Q: What does r²SCAN+U+rVV10 give for KPbCrCl6 [P312]?
A: The EFG V_zz (Cr) is 0.00 ×10²¹ V/m², the EFG V_zz (Cl) is 10.5 ×10²¹ V/m², the Cl quadrupolar asymmetry parameter η_Q is 0.76, the magnitude of the Cl quadrupole coupling constant is 20.7 MHz and the highest nuclear quadrupole resonance frequency of chlorine is 11.3 MHz.

Q: What does r²SCAN+D3(BJ)-ATM give for RbMgCl3 [Pm-3m]?
A: The mean electronic dielectric constant ε_∞ is 2.724, the isotropically averaged refractive index n(λ → ∞) is 1.651 and the Δn (n_e − n_o) is 0.000.

Q: What does r²SCAN+U give for NaCr3O8 [C2/m]?
A: The hull distance is 0.0 meV per atom and the calculated density is 3.24 g/cm3.

Task: estimate the HSE result for SrZnO2 [Pnma].
Answer: theoretical band gap 3.85 eV
In experiments on SrZnO2 (Pnma), the band gap is 3.95 eV (nanostructure, optical absorption edge).

Task: estimate the r²SCAN result for Y4In5Ga2 [P2/m].
Answer: Re(ε) at 633 nm -0.02 and dielectric loss factor ε″ at 633 nm wavelength 20

Task: estimate the r²SCAN result for Sc2TiAl3 [Imma].
Answer: magnetic moment 0.00 μ_B/atom

Task: estimate the r²SCAN with HSE06 band edges result for Br at the Te position in OsTe2 [Pnnm].
Answer: ZPL energy for hole capture by the 0 charge state 0.66 eV, relaxation energy E_rel (hole capture, initial charge 0) 0.16 eV, ⟨ħω⟩ (h⁺ capture, initial q = 0) 19 meV, lower bound on the Huang–Rhys factor S for hole capture in charge state 0 8.5, classical NMP hole-capture barrier (initial charge state 0) 0.38 eV and emission peak energy for radiative hole capture in charge state 0 0.50 eV

Q: What does r²SCAN+U give for Ca3EuV4O12 [Pm]?
A: The V/N is 10.9 Å3/atom.

Q: What does r²SCAN give for olivine-type NaSmGeO4 (at 300 K)?
A: The median heat-carrier MFP is 29 nm, the median group velocity v_g of the heat carriers is 2.6 km s⁻¹ and the κ-weighted median phonon relaxation time is 10 ps.

Q: What does r²SCAN give for the (0001) surface of Ti3O [P312] (ending in half a plane of O over 3 Ti)?
A: The work function Φ is 3.99 eV.

Q: What does OFR2 give for ordered HfSi0.5Ge1.5 [C2]?
A: The electronic DOS in a window of about ±0.2 eV centered on the Fermi energy is 0.320 states/eV per atom.

Q: What does r²SCAN give for DyWO4Cl [C2/m]?
A: The elastic stiffness constant C46 is 5.4 GPa.